| Compound | Symmetry | expt. | Method | Result |
|---|---|---|---|---|
| tetragonal Nb1 W1 | No. 129 | - | DFT (r2SCAN) | density 13.67 g/cm³; energy above competing phases 18 meV/atom; cohesive energy 7.24 eV/atom; states at Fermi level 0.56 per eV per atom |
| tetragonal Be1 F2 O2 Si1 | No. 113 | - | rev-vdW-DF2 | density 2.79 g/cm³; energy above competing phases 154 meV/atom |
| monoclinic Bi2 O5 Si1 | No. 15 | - | DFT (r2SCAN) | density 7.10 g/cm³; energy above competing phases 65 meV/atom; cohesive energy 4.86 eV/atom |
| cubic B1 Rh3 Zr1 | No. 221 | - | r²SCAN+rVV10 | density 9.90 g/cm³; energy above competing phases 44 meV/atom; cohesive energy 6.74 eV/atom; states at Fermi level 0.02 per eV per atom |
| hexagonal P3 U1 Zn3 | No. 194 | - | DFT-PBE | density 6.44 g/cm³; energy above competing phases 36 meV/atom; cohesive energy 3.28 eV/atom; states at Fermi level 0.44 per eV per atom |
| rock-salt ScSe | No. 225 | a = 5.437 Å (diffraction) | DFT-PBEsol | density 5.223 g/cm³; mean distance to the nearest neighbour 2.701 Å; lattice constant a 5.402 Å; mean distance from the Se site to its 6 nearest neighbours 2.701 Å |
| orthorhombic Cr3 Rb2 Te4 | No. 72 | - | r²SCAN+rVV10 | density 4.75 g/cm³; energy above competing phases 87 meV/atom; cohesive energy 3.16 eV/atom; states at Fermi level 0.54 per eV per atom |
| tetragonal Cr1 Ni2 O5 | No. 141 | - | r²SCAN+U | density 4.45 g/cm³; energy above competing phases 73 meV/atom |
| monoclinic Br6 Li1 Mn1 Ru1 | No. 10 | - | r²SCAN+U+rVV10 | density 4.67 g/cm³; energy above competing phases 11 meV/atom |
| tetragonal O2 Si1 | No. 122 | O2 Si1 (cristobalite): cohesive energy = 1845 kJ/mol, or 6.3739 eV per atom; O2 Si1 (phase not stated): density = 2.65 g/cm³ (crystalline) | DFT (r2SCAN) | density 2.23 g/cm³; energy above competing phases 6 meV/atom; cohesive energy 6.47 eV/atom |
| hexagonal Be1 Hf1 Pt1 | No. 194 | - | DFT (r2SCAN) | density 13.85 g/cm³; energy above competing phases 99 meV/atom; cohesive energy 6.10 eV/atom; states at Fermi level 0.52 per eV per atom |
| hexagonal I1 La2 Ni2 | No. 187 | - | DFT (r2SCAN) | density 6.64 g/cm³; cohesive energy 4.46 eV/atom; states at Fermi level 0.89 per eV per atom |